First-principles data

Te-Ga-Ge-As glass (30 at.% Ga, 14 at.% Ge and 6 at.% As, balance Te) by r²SCAN+rVV10 (remark: a learned potential made the glass) -> density 5.32 g/cm³
Na2InMoF8 (Cmmm) by r²SCAN+U -> magnetisation 0.21 T
BiInS3 (Pnma), antisite S on the Bi sublattice (SBi), at the defect's most favorable μ limit by r²SCAN+rVV10 with HSE06 band edges (remark: further charges may be stable) -> formation energy with Fermi level at valence band top (charge +1) 0.31 eV, formation energy with Fermi level at valence band top (charge 0) 1.48 eV, formation energy with Fermi level at valence band top (charge -1) 2.59 eV
HfZrCuSi4 (Cmcm) by r²SCAN -> unscreened plasma energy of free electrons 3.42 eV, least unscreened plasma energy over polarisations 2.02 eV, lowest plasmon 18.57 eV, sunlight absorbed by an opaque piece 44 %, daylight through a 10 nm film 19 %, width of hyperbolic range 0.00 eV
SrAg2SiSeS3 (P1) by r²SCAN (remark: signs depend on the cell's orientation) -> Pockels coefficient (r61) 0.44 pm/V, Pockels coefficient (r13) -0.38 pm/V, Pockels coefficient (r12) 0.37 pm/V, Pockels coefficient (r51) 0.35 pm/V, Pockels coefficient (r41) 0.31 pm/V, Pockels coefficient (r52) -0.24 pm/V
BaNi2Ir (R-3m) by r²SCAN -> calculated band gap 0.0 eV
Sb-Te-Se glass (32 at.% Te and 27 at.% Se, balance Sb) by r²SCAN with HSE06's shift (remark: a learned potential made the glass) -> refractive index at 1550 nm 4.320
Ru2Rh4CoCu (C222) by MACE-MPA-0 (machine-learned potential) -> volume 14 Å³ per atom
Zr3Cu2Al (P4/mmm) by r²SCAN -> log moment slope with log volume 1.05
monoclinic HfO2 (P2_1/c), complex formed by substitutional N on the O site and substitutional Si on the Hf site (NO–SiHf) by HSE06 -> binding energy (positive if they attract) (Fermi level at mid-gap) 0.52 eV, binding energy (positive if they attract) (between neutral defects) 0.82 eV
potassium hexafluorosilicate (111)/tungsten diselenide (0001) junction by r²SCAN+rVV10 -> work of separation 0.231 J/m², shortest distance across 3.30 Å, interface dipole -0.210 eV
CaZnOS (Pnma) by r²SCAN -> calculated least direct gap 3.25 eV; vs experiment: CaZnOS (P63mc): band gap 4.27 eV (powder, diffuse reflectance)
Cu3Zn4Ga (Pmma) by r²SCAN -> absorption of a small sphere in water (400 to 700 nm) 9.5 μm²/μm³, absorption of a small sphere in water (700 to 1350 nm) 3.6 μm²/μm³
AgZnPdF6 (C2/c), at 300 K by r²SCAN -> frequency below which heat is carried in 100 nm grains (50%) 47 cm-1, frequency below which heat is carried in 100 nm grains (90%) 124 cm-1
rock-salt YN (Fm-3m), +3% strain along [001], no Poisson relaxation by PET-OMAD-S (machine-learned potential) -> lowest optical phonon at the zone centre (negative if imaginary) 117.9 cm⁻¹
Cs3Pb2CuF9 (C2/m) by r²SCAN shifted to the HSE06 gap -> refractive index at 589 nm (along b) 1.64, refractive index at 589 nm (at 26° from c) 1.65, refractive index at 589 nm (at 27° from a) 1.66
C14H6N4O7 (P2_1) by HSE06 -> calculated band gap 2.5 eV
SrIrF6 (R-3) by r²SCAN -> Curie temperature 0.71 K, mean field temperature 0.97 K, Curie Weiss temperature 0.97 K, magnon bandwidth 1.0 meV, spin wave stiffness 2.3 meV Å², exchange stiffness 0.01 pJ/m
CaMgIr4 (F-43m) by r²SCAN -> calculated band gap with spin-orbit coupling 0.00 eV
RuNb15N20 (Cm) by r²SCAN -> density 7.31 g/cm³, energy above competing phases 59 meV/atom, cohesive energy 6.64 eV/atom, states at Fermi level 0.17 per eV per atom
Na2CeCl5 (Cmcm) by HSE06 -> sizes of the largest moments within atomic spheres (Ce) 0.98 μB
Co3Al2Si3 (P-1), (10-1) surface, ending in CoAl over Si by r²SCAN -> moment within spheres of topmost atoms (Co) 0.02 μB
C14H10Cl4FeO2S7 (P-1), at p = 4 GPa by r²SCAN+rVV10 (remark: doubtful: the cell isn't fully relaxed) -> magnetic moment 0.1 μB per atom
perovskite HoScO3, at a temperature of 300 K by r²SCAN -> frequency below which heat is carried in 100 nm grains (50%) 75 cm-1, frequency below which heat is carried in 100 nm grains (90%) 367 cm-1